{"formula": "Lu2S3", "sg": "Pnma", "case": "under uniaxial strain of -1% in the [001] direction", "xc": "r²SCAN", "volume [Å³ per atom]": 20.3}
{"formula": "SrScPO", "sg": "Pmc21", "xc": "r²SCAN", "mean longitudinal polar phonon [meV]": 46}
{"formula": "CuC5O2N2H3Br", "sg": "Pmc21", "xc": "HSE06", "theoretical band gap [eV]": 1.60}
{"formula": "Cu15Ta3Nb2S20", "sg": "P-42m", "xc": "r²SCAN", "mean electron effective mass [electron masses]": 1.90}
{"formula": "CaTa2N2", "sg": "R-3m", "case": "(01-15) surface", "xc": "r²SCAN", "work function [eV]": 2.88}
{"formula": "AgAuCl4", "sg": "C2/c", "xc": "r2SCAN+rVV10", "volume [Å³ per atom]": 24.0, "experimental value": "volume = 24.88 Å³/atom (diffraction)"}
{"formula": "BaAg2MgV2O8", "sg": "P-3", "case": "antisite barium on the silver sublattice", "xc": "r2SCAN with HSE06 band edges", "remark": "further charges may be stable", "unpaired electrons (charge +1)": 0.00, "unpaired electrons (charge 0)": 1}
{"formula": "half-Heusler LaPdBi", "xc": "HSE06+SOC", "undoped conductivity over relaxation time (300 K) [×10¹⁸ per Ω m s]": 0.040, "undoped conductivity over relaxation time (600 K) [×10¹⁸ per Ω m s]": 0.93, "undoped conductivity over relaxation time (900 K) [×10¹⁸ per Ω m s]": 3.2}
{"formula": "LaRhSi2", "sg": "P21/m", "xc": "r²SCAN", "mean interband ε2 from 800 to 2500 nm": 27}
{"formula": "Ba2Ti6O13", "sg": "C2/m", "xc": "r2SCAN+U", "rms displacement along one axis at 0 K (Ba) [Å]": 0.038, "rms displacement along one axis at 0 K (Ti) [Å]": 0.039, "rms displacement along one axis at 0 K (O) [Å]": 0.056}
{"formula": "ordered Ta0.75Nb0.25S2", "sg": "R-3m", "xc": "r2SCAN+rVV10", "interband ε2 (0.5 eV)": 0.68, "interband ε2 (0.75 eV)": 0.77, "interband ε2 (1 eV)": 7.7, "interband ε2 (1.25 eV)": 9.4, "interband ε2 (1.5 eV)": 8.9, "interband ε2 (2 eV)": 6.1}
{"formula": "CaSn2Te3", "sg": "P-3m1", "xc": "r2SCAN+rVV10", "mean electron effective mass [electron masses]": 0.19}
{"formula": "Nb3Ru4Al", "sg": "P4/mmm", "xc": "r²SCAN", "electrons per atom (filled shells, Nb 4d)": 4.0, "band centre from the Fermi level (filled shells, Nb 4d) [eV]": -3.34, "electrons per atom (filled shells, Ru 4d)": 7.3, "band centre from the Fermi level (filled shells, Ru 4d) [eV]": -3.17, "electrons per atom (filled shells, Al 3p)": 2.1, "band centre from the Fermi level (filled shells, Al 3p) [eV]": -4.03}
{"formula": "Y2VO5", "sg": "P212121", "xc": "r2SCAN+U shifted to the HSE06 gap", "refractive index at long wavelengths": 2.06, "electronic permittivity": 4.24, "refractive index at 589 nm": 2.13, "birefringence at long wavelengths": 0.135, "birefringence at 589 nm": 0.179, "Abbe number": 17}
{"formula": "GaNbO4", "sg": "F-43m", "xc": "MS-B86bl", "mean electron effective mass [electron masses]": 3.34}
{"formula": "PtTe5", "sg": "P2/m", "xc": "r2SCAN+rVV10", "electrons per atom (filled shells, Pt 5d)": 8.9, "band centre from the Fermi level (filled shells, Pt 5d) [eV]": -4.21, "electrons per atom (filled shells, Te 5s)": 1.9, "band centre from the Fermi level (filled shells, Te 5s) [eV]": -11.63, "electrons per atom (filled shells, Te 5p)": 4.0, "band centre from the Fermi level (filled shells, Te 5p) [eV]": -3.44}
{"formula": "Dy3WO6(BO3)", "sg": "P63", "xc": "r²SCAN", "largest longitudinal e [C/m²]": 0.72, "largest longitudinal d [pC/N]": 4.7, "largest shear d [pC/N]": 10.8, "size of hydrostatic d [pC/N]": 2.4, "largest longitudinal g [mV m/N]": 33.8, "largest thickness coupling k2 [%]": 1.7}
{"formula": "AcNiTcO6", "sg": "P312", "xc": "r2SCAN+U", "electron mass (in the ab plane) [m_e]": 0.73, "electron mass (along c) [m_e]": 1.2}
{"formula": "LaCoN3", "sg": "P-1", "xc": "r²SCAN", "distance to the next conduction band [eV]": 0.44}
{"formula": "ScGeF7", "sg": "P21/m", "case": "n-type conduction", "xc": "r2SCAN+SOC", "Seebeck coefficient at 300 K (doping 1e+18 per cm³) [μV/K]": -635, "Seebeck coefficient at 300 K (doping 1e+19 per cm³) [μV/K]": -437, "Seebeck coefficient at 300 K (doping 1e+20 per cm³) [μV/K]": -240, "Seebeck coefficient at 300 K (doping 1e+21 per cm³) [μV/K]": -62}
{"formula": "pseudobrookite-type Sc2TiO5", "case": "carriers: holes", "xc": "PBEsol, with HSE06's band energies", "hole mobility from full matrix elements, along the best axis [cm²/(V s)]": 30, "weighted hole mobility, the mobility times the density-of-states mass to the power 3/2 [cm²/(V s)]": 74, "momentum relaxation time of holes [fs]": 16, "size of the Seebeck coefficient with 10¹⁸ holes per cm³, by that model [μV/K]": 560, "acoustic phonons' share of the holes' resistance, to the nearest 5% [%]": 0.00, "holes' density-of-states mass on HSE06's bands [mₑ]": 2.60}
{"formula": "CuAu-ordered InAlAs2", "sg": "P-4m2", "case": "at 2 GPa", "xc": "PBEsol", "hole mass (harmonic mean over directions) [m_e]": 0.132}
{"formula": "AgInGeS4", "sg": "I-4", "xc": "r²SCAN", "mean Bader charge (Ag) [e]": 0.42, "mean Bader charge (In) [e]": 1.34, "mean Bader charge (Ge) [e]": 1.42, "mean Bader charge (S) [e]": -0.79}
{"formula": "CuO", "sg": "P42/mmc", "xc": "vdW-DF-cx", "lowest optical phonon at the zone centre (negative if imaginary) [cm⁻¹]": 152.2}